Q: What does PBEsol+D3(BJ) give for CsZnBi in P4/nmm?
A: The cell volume per atom is 31.6 Å^3/atom.

Task: estimate the DFT-PBEsol result for La2NiGa in P4/mmm.
Answer: electronic DOS in a window of about ±0.2 eV centered on the Fermi energy 0.787 states/eV per atom, Fermi velocity averaged over the Fermi surface 3.654 10⁵ m/s, Voigt–Reuss–Hill shear modulus 18.06 GPa, Hill-averaged Young's modulus 49.49 GPa, C11 94.86 GPa and C12 45.73 GPa

Task: estimate the DFT (r2SCAN) result for GaNiTa in No. 216.
Answer: maximum longitudinal piezoelectric stress coefficient 0.27 C/m², max. longitudinal piezo coefficient d 1.2 pC/N, largest shear piezoelectric strain coefficient 2.1 pC/N, magnitude of the hydrostatic piezoelectric coefficient d_h 0.0 pC/N, maximum g_33 over all directions 4.5 mV m/N and highest electromechanical coupling constant K² (thickness mode) 0.1 %

Task: estimate the DFT (r2SCAN) result for O8Se3Zn2 in No. 15.
Answer: enthalpy of formation -1.07 eV/atom

Task: estimate the r2SCAN shifted to the HSE06 gap result for Bi14O16(SO2)(SO4)4 in C2.
Answer: computed absorption onset relative to the band gap 0.14 eV, photon energy at which the direct absorption coefficient reaches 10 μm⁻¹ 2.88 eV, α_direct at λ = 589 nm 0.00 per μm and ideal solar cell efficiency η (thickness L = 0.5 μm, direct absorption) 15.9 %

Q: What does r2SCAN+rVV10 give for erniggliite (As2S6SnTl2) (at T = 300 K)?
A: The 3rd-order/2nd-order force ratio in percent for thermal displacements with classical statistics is 19, the four-phonon percentage of the total scattering rate of heat-carrying phonons is 26 and the off-diagonal contribution to lattice thermal conductivity in percent is 25.

Q: What does r2SCAN with HSE06 band edges give for a praseodymium vacancy defect in praseodymium indate (PrInO3) in No. 62 (in the growth environment that most promotes this defect)?
A: The E_form (E_F at midgap) is 2.61 eV.

Task: estimate the DFT (r2SCAN) result for the (211) surface of Bi12RuO20 in I23 (remark: may be polar).
Answer: surface energy per unit area 0.52 J/m^2

Q: What does r2SCAN with HSE06 band edges give for an oxygen vacancy defect in O4PbZr in No. 88 (remark: further charges may be stable)?
A: The (+2/0) level relative to the valence band maximum is 2.10 eV and the (+2/0) level's depth below the conduction band minimum is 0.88 eV.

Q: What does DFT (r2SCAN) give for AlLaY in No. 187?
A: The mean net atomic charge of La from Bader analysis is 0.71 e, the mean net atomic charge of Y from Bader analysis is 1.24 e and the mean net atomic charge of Al from Bader analysis is -1.96 e.

Q: What does r2SCAN+rVV10 with HSE06 band edges give for phosphorus-site carbon in ordered Sr0.5Ca0.5P in No. 189 (4h site at (1/3, 2/3, 0.31))?
A: The FWHM at 300 K of the luminescence from hole capture by a centre of charge -1 is 0.34 eV.

Task: estimate the DFT (r2SCAN) result for Si2Y6Zn in No. 71.
Answer: L* (CIELAB colour) 76, CIELAB a* -1, b* 2 and chroma C* 2

Q: What does WC give for BiInSb2Se6 in No. 44?
A: The cell volume per atom is 26.3 Å^3/atom.

Q: What does r2SCAN with spin–orbit coupling give for holes in IrN2 in P21/c (remark: The undoped crystal's own electrons and holes change the coefficient by 10 μV/K or more up to 10¹⁹ per cm³ at 600 K and up to 10²⁰ at 900 K, and the second set's often at heavier doping and lower temperature too. Those values hang on the gap, and on giving electrons and holes the same relaxation time. r2SCAN usually makes a gap too narrow. HSE06 gives these bands a gap of 1.10 eV)?
A: The thermoelectric power at 600 K and a carrier density of 1e+18 cm⁻³ is 323 μV/K, the thermoelectric power at 600 K and a carrier density of 1e+19 cm⁻³ is 421 μV/K, the thermoelectric power at 600 K and a carrier density of 1e+20 cm⁻³ is 268 μV/K and the thermoelectric power at 600 K and a carrier density of 1e+21 cm⁻³ is 117 μV/K.

Task: estimate the DFT (r2SCAN) result for Y3Pd2Sn4 in C2/m.
Answer: ε′(633 nm) 4.4 and imaginary dielectric function ε_2(633 nm) 16

Q: What does hybrid DFT (HSE06) give for NbPt2Zn in No. 123?
A: The lowest zone-center optical phonon frequency (negative if imaginary) is 89.83 cm⁻¹.

Q: What does DFT-PBEsol give for GaMgNiRu in No. 47?
A: The bulk modulus B_0 is 159 GPa.

As measured, Ni3Co (alloy, Fm-3m) has an ordered moment of 1.9 μB (for Co, neutron diffuse scattering).
Q: What does MS-B86bl give for Ni3Co in P63/mmc (remark: doubtful: the cells may be in different spin or electronic states, so their differences needn't come from the stated change)?
A: The electronic DOS in a window of about ±0.2 eV centered on the Fermi energy is 1.004 states/eV per atom, the spin polarization P close to the Fermi level is -70.85 % and the largest atomic spin magnetic moment is 1.939 μB.

Q: What does r2SCAN+rVV10 give for Na3TlAs2 in Ibam?
A: The m_e* along a is 0.21 m₀, the electron effective mass along b is 0.22 m₀ and the conduction-band effective mass along c is 0.25 m₀.

Q: What does DFT (r2SCAN) give for Al2Eu2Ge4Sr in No. 12?
A: The density of states at the Fermi level is 0.15 per eV per atom.

Q: What does DFT (r2SCAN) give for Sc2Cu2Sn in Cmmm?
A: The Sc 3d orbital occupancy per atom is 1.9, the occupied Sc 3d band centre relative to E_F is -2.02 eV, the Cu 3d orbital occupancy per atom is 9.7, the occupied Cu 3d band centre relative to E_F is -3.54 eV, the Sn 5s orbital occupancy per atom is 1.5 and the occupied Sn 5s band centre relative to E_F is -7.80 eV.

Task: estimate the DFT (LDA) result for Au2CuGa3Sn3Zr3 in No. 2.
Answer: electronic DOS in a window of about ±0.4 eV centered on the Fermi energy 0.409 states/eV per atom

Task: estimate the DFT (r2SCAN) result for ScHf3N in Pmn21.
Answer: dip position in the reflection spectrum 560 nm and dip reflectivity R_dip 48 %

Q: What does DFT (r2SCAN) give for Cs3As5O9 in P31m?
A: The energy above the ground-state hull is 0.0 meV per atom, the cohesion energy is 4.01 eV/atom and the density is 3.95 g/cm3.

Q: What does r2SCAN+rVV10 with HSE06 band edges give for tetragonal MgF2(100) on a chalcopyrite-type CuPN2(101) substrate?
A: The VBM of MgF2 relative to CuPN2 is -4.69 eV and the CBM of MgF2 relative to CuPN2 is 1.65 eV.

Task: estimate the DFT (r2SCAN) result for LaRuSiN in P4/nmm.
Answer: principal component of the electric field gradient at the lanthanum site -19.6 ×10²¹ V/m², electric field gradient asymmetry η at the lanthanum nucleus 0.00, size of the La NMR quadrupolar coupling C_Q 97.4 MHz, highest-frequency La NQR line 20.9 MHz, principal component of the electric field gradient at the ruthenium site 12.2 ×10²¹ V/m² and electric field gradient asymmetry η at the ruthenium nucleus 0.00

Q: What does DFT (r2SCAN) give for In9Mg2Sr in No. 123?
A: The shear modulus G is 12.0 GPa, the Young's modulus is 32.9 GPa, the Poisson coefficient is 0.37, the density is 6.33 g/cm3, the incompressibility K is 42.2 GPa and the A_U is 0.20.

Q: What does hybrid DFT (HSE06) give for GdHOS in No. 62?
A: The computed E_g^dir is 3.40 eV and the bandgap calculated with spin–orbit coupling (SOC) is 3.38 eV.

Q: What does DFT (r2SCAN) give for AsLuPt in No. 194?
A: The L* (CIELAB colour) is 71, the CIELAB a* is 6, the b* is 3 and the chroma C* is 7.

Q: What does SevenNet-0 (machine-learned potential) give for Co5Ni2 in No. 12?
A: The enthalpy of formation is 0.02 eV/atom.

Task: estimate the DFT-PBEsol result for Br5Rb2STa in No. 107 (keeping the Cs2TaSBr5 lattice) (remark: doubtful).
Answer: reciprocal of the direction-averaged inverse hole effective mass 1.362 m₀

Q: What does r2SCAN+U give for GeHfO6V in No. 102?
A: The cell volume per atom is 10.5 Å^3/atom.